{"compound": "tetragonal SrCuSF", "space_group": "P4/nmm, no. 129", "method": "evGW@r2SCAN", "calculated VBM–CBM gap [eV]": 3.29, "measured": "band gap = 3.1 eV"}
{"compound": "tetragonal ordered Mg0.5Hg0.5SiAs2", "space_group": "I-4, no. 82", "system": "(001) face, outermost layer a half-occupied layer of As, subsurface MgSi, from the bulk band edges", "method": "r2SCAN", "surface IP [eV]": 5.52}
{"compound": "W2Ru3Os3", "space_group": "Pm", "method": "r2SCAN", "atomic volume [Å³ per atom]": 14.2}
{"compound": "rhombohedral Si9C", "space_group": "R3m, no. 160", "method": "PBEsol", "atomic volume [Å³ per atom]": 18.1}
{"compound": "monoclinic Na3YbBr6", "space_group": "C2, no. 5", "method": "r2SCAN+rVV10", "⟨V_Bader⟩(Na) [Å3]": 9.4, "⟨V_Bader⟩(Yb) [Å3]": 14.7, "⟨V_Bader⟩(Br) [Å3]": 41.5}
{"compound": "triclinic Ca8Ti7SiO24", "space_group": "P-1, no. 2", "method": "B3LYP", "density ρ [g/cm³]": 4.00, "decomposition energy (negative if stable) [meV per atom]": 50}
{"compound": "KNaLi2S2", "space_group": "P4mm", "system": "neutral Li vacancy, 24-atom cell, from the pure elements", "method": "PBEsol", "defect formation enthalpy ΔHf [eV]": 3.24}
{"compound": "orthorhombic CaLa3Ga2", "space_group": "Pmc21, no. 26", "method": "r2SCAN", "density ρ [g/cm³]": 5.61}
{"compound": "tetragonal FeSbO4", "space_group": "I-4m2, no. 119", "method": "r2SCAN+U", "splitting between the top valence band and the next same-spin band [eV]": 0.03}
{"compound": "TiIr3 (100) deposited on SrTiN2 (001)", "method": "r2SCAN+rVV10 with HSE06 band edges", "remark": "this method failed a lab check: a barrier's change between two metals on one substrate", "n-SBH [eV]": 0.05, "p-SBH [eV]": 1.87}
{"compound": "a-GeAsSe (atomic ratio Ge:As:Se = 11:19:70)", "method": "r2SCAN+rVV10", "remark": "a learned potential made the glass", "density ρ [g/cm³]": 4.260, "elastic modulus (E) [GPa]": 13.316, "mean coordination number": 2.410, "mean bond length [Å]": 2.398, "E_form [eV per atom]": -0.075}
{"compound": "La2O2Te", "space_group": "I4/mmm", "system": "(103) surface, ending in O over La2Te", "method": "r2SCAN", "surface energy [J/m²]": 0.68}